Calculated properties

Compound & Space group & Case & Method & Result & measured \\
\hline
cubic InAlO3 & #221 & at the lattice parameters of LaAlO3 & MACE-MPA-0 (machine-learned potential) & lowest optical phonon at the zone centre (negative if imaginary) -168.3 cm⁻¹ & - \\
TaSi2C3 & I-4m2 & - & DFT-LDA & lowest optical phonon at the zone centre (negative if imaginary) 147.6 cm⁻¹ & - \\
rhombohedral InGaAl2P4 & #160 & -3% equibiaxial strain in (0001) & PET-OMAD-S (machine-learned potential) & lowest optical phonon at the zone centre (negative if imaginary) 47.57 cm⁻¹ & - \\
hcp Re & #194 & +2.4% biaxial strain in (0001), no Poisson relaxation & DFT (r2SCAN) & lowest optical phonon at the zone centre (negative if imaginary) -60.56 cm⁻¹ & - \\
ZnO & - & pressurized to 2.5 GPa & DFT (PBEsol) & lowest optical phonon at the zone centre (negative if imaginary) 91.74 cm⁻¹; mean lattice thermal conductivity at 300 K 46.08 W/(m K); lattice thermal conductivity across the c axis at 300 K 43.12 W/(m K); lattice thermal conductivity along the c axis at 300 K 51.99 W/(m K); mean lattice thermal conductivity at 300 K with a single isotope of each element 51.70 W/(m K) & ZnO (P63mc) at ambient pressure: thermal conductivity = 0.6 W/(cm K), thermal conductivity = 54 W/(m K) (single crystal, along c, 300 K); ZnO (wurtzite, P63mc) at ambient pressure: thermal conductivity = 60 W/(m K) (in the basal plane) \\
AlB2-type ZrB2 & #191 & -2.4% biaxial strain in (11-20), no Poisson relaxation & DFT (PBEsol) & lowest optical phonon at the zone centre (negative if imaginary) 484.6 cm⁻¹; electron-phonon coupling constant λ 0.108; electrons' mean free path at 300 K 59.60 nm & - \\
AlB2-type YB2 & #191 & uniaxial strain ∥ [11-20]: +1% & DFT (r2SCAN) & lowest optical phonon at the zone centre (negative if imaginary) 351.1 cm⁻¹; electron-phonon coupling constant λ 0.417; electrons' mean free path at 300 K 9.518 nm & - \\
hcp Cd & - & - & vdW-DF-C09 & lowest optical phonon at the zone centre (negative if imaginary) 46.69 cm⁻¹ & - \\
tetragonal Ge2CO2 & #119 & - & PBE+D3(BJ) & lowest optical phonon at the zone centre (negative if imaginary) 161.6 cm⁻¹; mean electronic relative permittivity 5.026 & - \\
tetragonal NiAgCu2 & #123 & - & DFT (PBEsol) & lowest optical phonon at the zone centre (negative if imaginary) 131.5 cm⁻¹; resistivity from phonons at 300 K (in the basal plane) 3.294 μΩ cm; resistivity from phonons at 300 K (along c) 3.008 μΩ cm; electron-phonon coupling constant λ 0.099; electrons' mean free path at 300 K 29.68 nm & - \\
hexagonal AlBNP & #187 & - & r2SCAN+D3(BJ)+SOC & lowest optical phonon at the zone centre (negative if imaginary) -29.95 cm⁻¹ & - \\
trigonal In3STe2 & #164 & - & PET-OMAD-S (machine-learned potential) & lowest optical phonon at the zone centre (negative if imaginary) 59.25 cm⁻¹ & - \\
cubic TiRh2In & #225 & - & DFT (PBEsol) & lowest optical phonon at the zone centre (negative if imaginary) 141.6 cm⁻¹ & - \\
double perovskite Ba2InNbO6 & - & - & DFT (PBEsol) & lowest optical phonon at the zone centre (negative if imaginary) -38.69 cm⁻¹ & - \\
C15 LaPt2 & Fd-3m & - & DFT (PBEsol) & lowest optical phonon at the zone centre (negative if imaginary) 59.21 cm⁻¹; electron-phonon coupling constant λ 0.202; electrons' mean free path at 300 K 9.592 nm & - \\
Sn3Ge4Si3 & Cm & - & MACE-MPA-0 (machine-learned potential) & lowest optical phonon at the zone centre (negative if imaginary) 53.88 cm⁻¹ & - \\
AlB2-type NbB2 & - & uniaxially strained by +2% along [11-20], zero transverse strain & DFT (r2SCAN) & lowest optical phonon at the zone centre (negative if imaginary) 395.9 cm⁻¹; electron-phonon coupling constant λ 0.844; electrons' mean free path at 300 K 6.265 nm & unstrained NbB2 (P6/mmm): electron–phonon coupling constant = 0.36 (polycrystal, by McMillan's formula, McMillan formula from calorimetric Tc and Debye temperature) \\
rutile-type OsO2 & - & - & MACE-MPA-0 (machine-learned potential) & lowest optical phonon at the zone centre (negative if imaginary) 102.8 cm⁻¹ & - \\
marcasite-type RuSb2 & Pnnm & - & DFT (PBEsol) & lowest optical phonon at the zone centre (negative if imaginary) 88.60 cm⁻¹ & - \\
AuIn2 & Fm-3m & - & PET-MAD-S 1.6 (machine-learned potential) & lowest optical phonon at the zone centre (negative if imaginary) 107.9 cm⁻¹ & - \\
anatase TiO2 & #141 & pressurized to 3 GPa & DFT (PBEsol) & lowest optical phonon at the zone centre (negative if imaginary) 147.5 cm⁻¹; mean lattice thermal conductivity at 300 K 10.40 W/(m K); lattice thermal conductivity across the c axis at 300 K 12.52 W/(m K); lattice thermal conductivity along the c axis at 300 K 6.152 W/(m K); mean lattice thermal conductivity at 300 K with a single isotope of each element 10.43 W/(m K) & TiO2 (I41/amd): thermal conductivity = 13.9 W/(m K) (film, 345 nm, in the basal plane, 295 K, beam-offset time-domain thermoreflectance), thermal conductivity = 4.3 W/(m K) (film, 345 nm, along c, 295 K, time-domain thermoreflectance); TiO2 (anatase, I41/amd): thermal conductivity = 5.7 W/(m K) (300 nm polycrystalline sputtered film, through-thickness, electrical conductivity below 3 S/m, pulsed light heating thermoreflectance) \\
rhombohedral InGaPAs & #160 & - & DFT-LDA & lowest optical phonon at the zone centre (negative if imaginary) 56.01 cm⁻¹ & - \\
WMoO4 & P-6m2 & +1% uniaxial strain along [1-100] & DFT-LDA & lowest optical phonon at the zone centre (negative if imaginary) 31.71 cm⁻¹ & - \\
Cs2SiF6 & Fm-3m & - & DFT (PBEsol) & lowest optical phonon at the zone centre (negative if imaginary) 61.26 cm⁻¹ & - \\
beta-Sn & #141 & pressurized to 3 GPa & GFN1-xTB (tight binding) & lowest optical phonon at the zone centre (negative if imaginary) -54.27 cm⁻¹ & - \\
trigonal CaCd2P2 & #164 & +1.2% equibiaxial strain in (0001) & DFT (PBEsol) & lowest optical phonon at the zone centre (negative if imaginary) 73.65 cm⁻¹; mean lattice thermal conductivity at 300 K 3.383 W/(m K); lattice thermal conductivity across the c axis at 300 K 3.653 W/(m K); lattice thermal conductivity along the c axis at 300 K 2.844 W/(m K); mean lattice thermal conductivity at 300 K with a single isotope of each element 3.431 W/(m K) & - \\
Au2CuIn & P3m1 & - & PET-OMAD-S (machine-learned potential) & lowest optical phonon at the zone centre (negative if imaginary) 51.23 cm⁻¹ & - \\
tetragonal rutile SnO2 & - & - & DFT (PBEsol) & lowest optical phonon at the zone centre (negative if imaginary) 103.1 cm⁻¹; mean lattice thermal conductivity at 300 K 37.74 W/(m K); lattice thermal conductivity across the c axis at 300 K 31.86 W/(m K); lattice thermal conductivity along the c axis at 300 K 49.50 W/(m K); mean lattice thermal conductivity at 300 K with a single isotope of each element 39.77 W/(m K) & thermal conductivity = 30.3 W/(m K) (ceramic, 311 K, 98% SnO2, bulk density 6.62 g/cm3), thermal conductivity = 55 W/(m K) (rutile, in the basal plane), thermal conductivity = 51.4 W/(m K) (tetragonal, single crystal, along c, 298 K, laser flash) \\
rhombohedral HfNbB2 & #166 & at the lattice parameters of HfNbC2 & SevenNet-0 (machine-learned potential) & lowest optical phonon at the zone centre (negative if imaginary) 156.9 cm⁻¹ & - \\
hexagonal BaScGeH & #187 & - & DFT (r2SCAN) & lowest optical phonon at the zone centre (negative if imaginary) -203.4 cm⁻¹ & - \\
tetragonal Nb2Si2C3 & #139 & - & DFT (PBEsol) & lowest optical phonon at the zone centre (negative if imaginary) 38.12 cm⁻¹ & - \\
cubic BiIn2 & #225 & - & DFT (PBEsol) & lowest optical phonon at the zone centre (negative if imaginary) 75.71 cm⁻¹ & - \\